Computed values

With r2SCAN, we obtain for TbO(OH) in P21/m a strongest infrared line of 344 cm-1, a strongest infrared line's intensity of 591 km/mol, a total infrared intensity of 2338 km/mol and a highest polar longitudinal frequency of 3812 cm-1.
With r2SCAN+rVV10, we obtain for PmBr₃ in R3̄, no. 148 an energy of formation of -2.1 eV per atom.
With r2SCAN, we obtain for Bi₂NiCoO₆ in P2₁/c, no. 14 a magnetisation of 0.13 T and a spin polarisation at Fermi level of 25 %.
With r2SCAN, we obtain for the Zr_Sr defect in SrPd₄Ag in F4̄3m, no. 216 (1 in 4) a substitution energy of -0.3 eV.
In experiments on BaSe3 (P-421m), the band gap is 1.6 eV (powder, optical absorption edge). Calculations on BaSe3 in P-421m with GW (G₀W₀@r2SCAN) yield a calculated band gap of 2.3 eV.
With r2SCAN+rVV10, we obtain for CsNdS₂ in P6₃/mmc, no. 194 (at 300 K) a lattice thermal conductivity of 3.5 W/(m K), an isotopically pure lattice thermal conductivity of 3.5 W/(m K), a lattice thermal conductivity in 100 nm grains of 2.4 W/(m K), a lattice thermal diffusivity of 2.7 mm²/s, an isochoric heat capacity of 1.28 MJ/(m³ K) and a heat capacity weighted anharmonic linewidth percent of frequency of 1.7.
With r2SCAN+rVV10, we obtain for Fm-3m Al(111) on P-3m1 La2O2Se(0001), fit 3 a shortest distance across of 1.85 Å and an interface dipole of 1.81 eV.
Calculations on La₂Cu₂AsO₂Te in P4mm, no. 99 with r2SCAN yield a field gradient Vzz (Te) of -4.46 ×10²¹ V/m² and a field gradient's asymmetry (Te) of 0.00.
Calculations on BeAg₂SiTe₄ in I4̄2m, no. 121 with r2SCAN yield a lowest optical phonon at the zone centre (negative if imaginary) of 44.73 cm⁻¹.
Calculations on MoMnAl₂ in P4mm, no. 99 with r2SCAN yield a bulk modulus of 161 GPa.
Calculations on MgWO₄ in C2/c, no. 15 with r2SCAN (remark: elastically unstable) yield an elastic constant (C46) of -22.5 GPa.
Calculations on the (010) surface of Co3Se4O10Cl2 in C2/m (ending in 3 O over Co and, on the other side, ending in CoCl2 over 3 O) with r2SCAN+U yield a mean surface energy of 0.34 J/m², a filled surface states above valence top of 0.16 eV and a mean tensile surface stress averaged over directions of -0.3 N/m.